Compound  Space group  System  Method  Remark  Result  expt.
Bi3TiO7  C2221, no. 20  -  r²SCAN  -  states at the Fermi level per eV per atom of its element (Bi 6s) 0.32; states at the Fermi level per eV per atom of its element (Bi 6p) 0.035; states at the Fermi level per eV per atom of its element (Ti 3d) 0.21; states at the Fermi level per eV per atom of its element (O 2p) 0.41  -
CuMn2F9  C2/m, no. 12  -  r²SCAN  -  Curie temperature 250 K  -
La4In2Se7  P21/m, no. 11  -  r²SCAN+rVV10  -  formation energy -1.8 eV per atom  -
amorphous Ge22Se20Te58  -  -  r²SCAN with HSE06's shift  a learned potential made the glass  refractive index at 1550 nm 3.732  -
LaPdCu2  Cmcm, no. 63  -  r²SCAN  -  width of hyperbolic range 0.00 eV; mean interband ε2 from 800 to 2500 nm 36  -
Mn2Rh2O7  Fd-3m  -  r²SCAN+U  -  states at the Fermi level 0.46 per eV per atom  -
Sr2Al6O11  Pnnm, no. 58  -  r²SCAN  -  elastic constant (C11) 241 GPa; elastic constant (C12) 74.9 GPa; elastic constant (C13) 83.0 GPa; elastic constant (C22) 178 GPa; elastic constant (C23) 58.7 GPa; elastic constant (C33) 279 GPa  -
tetragonal BaMoO4  -  -  r²SCAN  -  formation energy -2.7 eV per atom  formation enthalpy = -373.8 kcal/mol, or -2.702 eV/atom (298 K)
Nb6InBi  Pm-3, no. 200  -  r²SCAN  -  absorption of a small sphere in water (400 to 700 nm) 11 μm²/μm³; absorption of a small sphere in water (700 to 1350 nm) 4.0 μm²/μm³  -
GaAl4AsSb4(100) surface  Imm2, no. 44  4.3 Å film  HSEsol  -  surface electron affinity 3.6 eV  -
PtCu2Au  P4/mmm, no. 123  -  r²SCAN  -  field gradient Vzz (Cu) -0.32 ×10²¹ V/m²; field gradient's asymmetry (Cu) 0.00; quadrupole coupling size (Cu) 1.68 MHz; highest NQR line (Cu) 0.840 MHz  -
MgCdB4  Cm  -  PET-MAD-S 1.6 (machine-learned potential)  -  transverse speed of sound in a polycrystal 4.148 km/s; elastic Debye temperature 632.5 K  -
monoclinic Sm2SiO4Te  -  -  r²SCAN  -  electrons per atom (filled shells, Sm 5d) 1.4; band centre from the valence band top (filled shells, Sm 5d) -4.38 eV; electrons per atom (filled shells, Si 3p) 0.8; band centre from the valence band top (filled shells, Si 3p) -6.60 eV; electrons per atom (filled shells, O 2p) 5.0; band centre from the valence band top (filled shells, O 2p) -4.99 eV  -
BaTi4O9  Pmmn, no. 59  -  r²SCAN  -  mean linear thermal expansion at 300 K 8.1 ppm/K; mean linear thermal expansion from 300 to 1000 K 9.4 ppm/K; fully quasi harmonic thermal expansion at 300 K 8.7 ppm/K; mean Gruneisen parameter at 300 K 1.45; thermal pressure at 300 K 3.6 MPa/K; zero point swelling 0.67 % of volume  linear thermal expansion coefficient = 8.3 10⁻⁶/K (ceramic, substrate, typical value)
SrPdIn(001) surface  Pnma, no. 62  8.5 Å film  vdW-DF3-opt2  -  work function 2.9 eV  -
La2PN  P2/c, no. 13  -  r²SCAN  -  vibrational free energy (50 K) 36 meV/atom; vibrational free energy (100 K) 32 meV/atom; vibrational free energy (200 K) 15 meV/atom; vibrational free energy (298 K) -13 meV/atom; vibrational free energy (600 K) -141 meV/atom; vibrational free energy (1000 K) -369 meV/atom  -
NiWP2  P63/mmc, no. 194  -  r²SCAN  -  resistivity from phonons at 300 K (in the basal plane) 23.43 μΩ cm; resistivity from phonons at 300 K (along c) 21.18 μΩ cm; electron-phonon coupling constant λ 0.284; electrons' mean free path at 300 K 11.35 nm  -
NaFeP2O8  P-1  -  r²SCAN+U  -  formation energy -2.1 eV per atom  -
rock-salt LaTe  Fm-3m  -  r²SCAN+rVV10, Reuss's bound at 300 K  -  bulk modulus 58 GPa  bulk modulus = 55 GPa
wurtzite-stannite Cu2ZnGeS4  Pmn21  Cu on Zn's site, in the growth that favours it most  r²SCAN with HSE06 band edges  -  formation energy with Fermi level at valence band top (charge 0) 0.75 eV; formation energy with Fermi level at valence band top (charge -1) 0.86 eV  -
C10H13N3O3  P-1  -  r²SCAN+rVV10  -  electrons per atom (filled shells, C 2p) 2.7; band centre from the valence band top (filled shells, C 2p) -5.61 eV; electrons per atom (filled shells, H 1s) 0.6; band centre from the valence band top (filled shells, H 1s) -6.20 eV; electrons per atom (filled shells, O 2p) 4.5; band centre from the valence band top (filled shells, O 2p) -3.84 eV  -
Y2RhAu3Ga4  P-4m2  -  r²SCAN  -  colour CIELAB (L*) 77; colour CIELAB (a*) 1; colour CIELAB (b*) 4; colour CIELAB (C*) 4  -
CaMg2Pd9  P4/mmm, no. 123  -  r²SCAN  -  mean Bader basin volume (Ca) 11.2 Å³; mean Bader basin volume (Mg) 5.4 Å³; mean Bader basin volume (Pd) 18.7 Å³  -
Cu3In2(PO4)4  P21/c, no. 14  -  r²SCAN+U  -  field gradient Vzz (In) -5.25 ×10²¹ V/m²; field gradient's asymmetry (In) 0.59; quadrupole coupling size (In) 98.1 MHz; highest NQR line (In) 15.9 MHz  -